Calculated properties

| crystal | symmetry | case | experiment | method | remark | result |
|---|---|---|---|---|---|---|
| GaSiPS | P3m1 | at 600 K | - | r²SCAN+rVV10 | - | cubic forces at classical thermal displacements percent of harmonic 22; four phonon percent of heat carrying phonons scattering 16; tunnelling percent of conductivity 0.00 |
| La$_2$Na$_3$Te$_6$Tm | C2/m | - | - | r²SCAN+rVV10 | - | hole mass (at 7° from the normal to the ab plane) 0.86 m_e; hole mass (at 7° from a) 0.98 m_e; hole mass (along b) 1.0 m_e |
| P$_2$W | Cmc2$_1$ | - | Debye temperature 564 K (orthorhombic Cmc2_1, single crystal, calorimetric, heat capacity) | r²SCAN | metallic, and in good metals electrons carry most of the heat | electronic thermal conductivity by Wiedemann Franz at 300 K 22 W/(m K); bulk over shear modulus 1.37; longitudinal sound speed 6.51 km/s; transverse sound speed 3.96 km/s; mean sound speed 4.37 km/s; Debye temperature 530 K; minimum lattice thermal conductivity 1.3 W/(m K) |
| MgZn2S3 | Imm2 | - | - | r²SCAN | - | mean longitudinal polar phonon 45 meV |
| Li$_2$NaRh$_3$Sn$_3$Zr$_3$ | Imm2 | - | - | WC | doubtful | hole mass (harmonic mean over directions) 0.983 m_e |
| Ba2Nb5O9 | P4/mmm | - | - | r²SCAN | - | electrons per atom (filled shells, Ba 5p) 5.9; band centre from the Fermi level (filled shells, Ba 5p) -13.82 eV; electrons per atom (filled shells, Nb 4d) 3.3; band centre from the Fermi level (filled shells, Nb 4d) -3.98 eV; electrons per atom (filled shells, O 2p) 4.9; band centre from the Fermi level (filled shells, O 2p) -5.82 eV |
| Cs3Li2I5 | Imm2 | - | - | MS-PBEl | - | volume 47 Å³ per atom |
| B$_2$GdRu$_3$ | P6/mmm | neutral B vacancy (V$_\text{B}$), 36-atom cell | - | HSE06 | - | density of states within about 0.4 eV of the Fermi level 0.432 states/eV per atom; spin polarisation near the Fermi level 31.90 %; net spin moment of the cell 36.37 μB; largest spin moment on one atom 7.238 μB |
| Nb4Ru2Mo3 | P-3m1 | - | - | PET-OMat-S (machine-learned potential) | - | energy of formation -0.1 eV per atom |
| NbVO5 | Pnma | Zr substituting for V, 1 in 4 | - | r²SCAN | doubtful | substitution energy 0.6 eV |
| olivine-type Mg$_2$S$_4$Sn | - | - | - | r²SCAN | - | mean electron mass 0.77 electron masses |
| CoO$_3$Sm perovskite(1 0 0) surface | - | outermost layer 2 O, subsurface Sm | - | r²SCAN+U | - | outer atoms move out from slab middle (O) -0.17 Å |
| CaCd5Se6 | C2/m | - | - | PBEsol | - | calculated smallest direct gap 0.516 eV |
| Sc4HfSiN4 | R-3m | - | - | r²SCAN | - | net moment 0.0 μB per atom |
| ErPS | Pnma | - | - | r²SCAN | - | electronic permittivity 11.6; ionic permittivity 7.75; refractive index 3.41; birefringence 0.615; reflectance below the gap 0.298; electronic polarisability 10.8 Å³ per formula unit |
| alpha-P3N5 | C2/c | interstitial N, in equilibrium with the phases into which the crystal would decompose | - | r²SCAN with HSE06 band edges | further charges may be stable | formation energy with Fermi level at valence band top (charge +1) 2.50 eV; formation energy with Fermi level at valence band top (charge 0) 4.34 eV; formation energy with Fermi level at valence band top (charge -1) 7.01 eV; formation energy with Fermi level at valence band top (charge -2) 9.77 eV; formation energy with Fermi level at valence band top (charge -3) 12.48 eV |